DFT results

Compound & Symmetry & System & experimental value & Functional & Volume [Å³/atom] \\
\hline
ordered Si0.5Sn0.5 & No. 187 & -2.4% biaxial strain in the (0001) plane & - & DFT-r2SCAN & 26.0 \\
SbAsP2Se6 & P1 & - & - & vdW-DF-cx & 24.6 \\
GeLi2MoO6 & No. 146 & - & - & DFT-r2SCAN & 9.4 \\
α-LiNOSi & - & - & - & DFT-r2SCAN & 9.8 \\
I6Li2Sn & No. 162 & - & - & r2SCAN+rVV10 & 34.6 \\
AcRa5 & No. 65 & - & - & DFT-r2SCAN & 65.6 \\
NaCl-type OSr & - & - & volume 14.99 Å³/atom (diffraction) & DFT-PBE & 17.7 \\
GaV4S8 & F-43m & - & volume 17.34 Å³/atom (diffraction) & DFT-r2SCAN & 17.6 \\
CsFeSeO4 & C2 & - & - & DFT-PBE & 21.5 \\
Li2GeTeO6 & P-31c & - & - & DFT-r2SCAN & 10.4 \\
ordered AlP0.5As0.5 & No. 160 & - & - & PET-OMAD-S (machine-learned potential) & 21.6 \\
AlLi5MgSn & No. 160 & - & - & DFT-r2SCAN & 18.0 \\
NdSbTe & No. 129 & - & - & r2SCAN+rVV10 & 29.8 \\
2H-LiNbS2 & P63/mmc & at 6 GPa & LiNbS2 (P63/mmc) at ambient pressure: volume 15.49 Å³/atom (diffraction) & PET-OMat-S (machine-learned potential) & 15.0 \\
O9P2Sn4 & No. 4 & - & - & r2SCAN+rVV10 & 15.4 \\
ordered In0.5Al0.5N & No. 166 & -1% biaxial strain in the (0001) plane & - & DFT-PBEsol & 10.3 \\